First-principles data

cubic TiIrZn2(110) slab (F-43m, no. 216), 6.5 Å thick by PBEsol+DMFT => γ_el 10.064 mJ/(mol K²)
hexagonal barium zirconium selenide (BaZrSe3) by r2SCAN+rVV10 => energy above hull (E_hull) 76 meV atom⁻¹, cohesive energy (E_coh) 5.15 eV/atom, density of states at the Fermi energy 0.04 per eV per atom, band value of the electronic specific heat coefficient 0.50 mJ/(mol K²), theoretical density 5.45 g/cm³
LaTiN2 (Pmmn) by r2SCAN, harmonic, at constant volume => C_V(298 K) from r2SCAN harmonic phonons 80.4 J/(mol K)
tetragonal CoPt4 (I4/mmm, no. 139), -0.8% equibiaxial strain in (001) by PBEsol+DMFT => γ_el 58.75 mJ/(mol K²)
trigonal Sr3Al2TiO9 (P-3m1, no. 164) by DFT (r2SCAN) => constant-volume heat capacity (Cv, 50 K) 38 J/(mol K), constant-volume heat capacity (Cv, 100 K) 122 J/(mol K), constant-volume heat capacity (Cv, 200 K) 242 J/(mol K), constant-volume heat capacity (Cv, 298 K) 298 J/(mol K), constant-volume heat capacity (Cv, 600 K) 352 J/(mol K), constant-volume heat capacity (Cv, 1000 K) 366 J/(mol K)
rhombohedral scandium aluminate (ScAlO3) (R-3, no. 148) by DFT (r2SCAN) => softest optical mode frequency at q = 0 (negative if unstable) 240.5 cm^-1, linear CTE α_avg (300 K) 5.642 ppm/°C, Gruneisen gamma at 300 K 1.263, C_p at 300 K 88.55 J/(mol K), S_298.15 66.60 J/(mol K) [experimental value: ScAlO3 (Pnma): linear thermal expansion coefficient = 9 10⁻⁶/K (283 to 1373 K, high-temperature X-ray powder diffraction)]
tetragonal CoIn3 (P4_2/mnm, no. 136) by DFT (r2SCAN) => cohesive energy (E_coh) 2.99 eV/atom, density of states at the Fermi energy 0.23 per eV per atom, band value of the electronic specific heat coefficient 2.16 mJ/(mol K²), theoretical density 8.17 g/cm³
monoclinic La2CoCuGa (P2_1/m, no. 11) by DFT (r2SCAN) => energy above hull (E_hull) 88 meV atom⁻¹, cohesive energy (E_coh) 4.13 eV/atom, density of states at the Fermi energy 0.81 per eV per atom, band value of the electronic specific heat coefficient 9.50 mJ/(mol K²), theoretical density 6.80 g/cm³